Computed values

Li2AgCl3 in Fdd2 | HSE06 | calculated band gap 4.66 eV
beta-FeSi2 | r²SCAN | calculated band gap 0.96 eV [measured: band gap 0.87 eV (β, pseudo-direct, approximate)]
Ti6IrBi in Pm-3, at 6 GPa | HISS | calculated band gap 0.00 eV
Nb2O(PO4)2 in Cmce | HSE06 | calculated band gap 1.64 eV
Cd24Zn7VO32 in Cm | HSE06 | calculated band gap 0.00 eV
Rb2Ag2SnCl6 in C2/m | HSE06 | calculated band gap 3.13 eV
Sc2PdSb3 in P-4m2, -1.5% biaxial strain in the (001) plane | PBEsol+DMFT | calculated band gap 0.00 eV
NbCo6Ga5 in Cmmm | r²SCAN | calculated band gap 0.00 eV
GaAlPAs in R3m | HSE06 | calculated band gap 2.12 eV
MgFeO2 in P4/mmm | LDA+SOC | calculated band gap 0.00 eV
Zn2PdNi in P4/mmm | HSE06 | calculated band gap 0.00 eV
Na2Li3SbO5 in Cm | r2SCAN50 | calculated band gap 7.41 eV
Ti3Fe3As2P in P-6 | PBEsol | calculated band gap 0.00 eV
WC-type MoP, +3.6% shear strain between [11-20] and [0001] | HSE06 | calculated band gap 0.00 eV [measured: unstrained MoP (P-6m2): band gap 0 eV (a metal, no gap)]
Y3CoO6 in Cmc2_1 | r²SCAN | calculated band gap 0.98 eV
AlNbO4 in Pbcn | HSE06 | calculated band gap 4.25 eV